We ran r2SCAN + spin-orbit coupling on p-type transport in rhombohedral ordered GeSe0.5S0.5 in R3m (remark: The undoped crystal's own electrons and holes change the coefficient by 10 μV/K or more up to 10¹⁹ per cm³ at 600 K and up to 10²⁰ at 900 K, and the second set's often at heavier doping and lower temperature too. Those values, of which some even have their sign reversed, hang on the gap, and on giving electrons and holes the same relaxation time. r2SCAN usually makes a gap too narrow. HSE06 gives these bands a gap of 0.64 eV) and found that its absolute Seebeck coefficient S(T = 600 K) at doping level N = 1e+18 cm⁻³ is 21 μV/K, its absolute Seebeck coefficient S(T = 600 K) at doping level N = 1e+19 cm⁻³ is 305 μV/K, its absolute Seebeck coefficient S(T = 600 K) at doping level N = 1e+20 cm⁻³ is 160 μV/K and its absolute Seebeck coefficient S(T = 600 K) at doping level N = 1e+21 cm⁻³ is 41 μV/K.
We ran r2SCAN+rVV10 on rhombohedral SrSnTe2 in R-3m (temperature: 300 K) and found that its a-axis phonon thermal conductivity κ_ph is 1.6 W/m·K, its lattice thermal conductivity along the b axis is 1.6 W/m·K and its c-axis phonon thermal conductivity k_ph is 1.9 W/m·K.
When λ-LaBO3(011) covered by orthorhombic NdRhO3(011) is calculated with r2SCAN+rVV10, the work of interfacial separation is 2.17 J m⁻², the shortest interatomic distance across the interface is 2.05 angstrom and the interface dipole barrier is 1.39 eV.
When trigonal RuSe2 in P-3m1 is calculated with rev-vdW-DF2, the cell volume per atom is 19.4 Å³/atom. In the lab, RuSe2 (Pa-3) shows a volume of 17.41 Å³/atom (diffraction).